{"formula": "InN (wurtzite, P63mc, 4 atoms per cell)", "source": "measured", "conventional cell volume": "61.82 Å³, or 15.46 Å³ per atom"}
{"formula": "BH3NF3 (Pbca, Z = 8, diffraction)", "source": "measured", "conventional cell volume": "597.3 Å³, or 9.33 Å³ per atom"}
{"formula": "CdS (zincblende, F-43m, Z = 4, 298 K)", "source": "measured", "conventional cell volume": "197.6 Å³, or 24.71 Å³ per atom"}
{"formula": "ScPd (Pm-3m, Z = 1, diffraction)", "source": "measured", "conventional cell volume": "35.38 Å³, or 17.69 Å³ per atom"}
{"formula": "Hf9Ni11 (I4/m, Z = 2, polycrystal, powder XRD)", "source": "measured", "conventional cell volume": "627.5 Å³, or 15.69 Å³ per atom"}
{"formula": "BaTeH2(OF2)2 (Pmn21, 20 atoms per cell, 300 K, X-ray diffraction)", "source": "measured", "conventional cell volume": "273.5 Å³, or 13.67 Å³ per atom"}
{"formula": "NaB6H6 (P21/c, Z = 4, 293 K, diffraction)", "source": "measured", "conventional cell volume": "523.3 Å³, or 10.06 Å³ per atom"}
{"formula": "YVO4 (I41/a, 24 atoms per cell, powder, synchrotron X-ray diffraction)", "source": "measured", "conventional cell volume": "284.4 Å³, or 11.85 Å³ per atom"}
{"formula": "CaB2O4 (Pbcn, Z = 4, diffraction)", "source": "measured", "conventional cell volume": "307.3 Å³, or 10.98 Å³ per atom"}
{"formula": "Ce6Ni6P17 (I-43m, 58 atoms per cell, 295 K, powder X-ray diffraction)", "source": "measured", "conventional cell volume": "1035 Å³, or 17.84 Å³ per atom"}
{"formula": "KZn2BBr2O3 (R32, hexagonal axes, Z = 3, 293 K, X-ray diffraction)", "source": "measured", "conventional cell volume": "601.2 Å³, or 22.27 Å³ per atom"}
{"formula": "Fe0.5Cu0.5Cr2S4 (alloy, cation-ordered spinel, F-43m, 56 atoms per cell, 298 K, neutron powder diffraction)", "source": "measured", "conventional cell volume": "972.4 Å³, or 17.36 Å³ per atom"}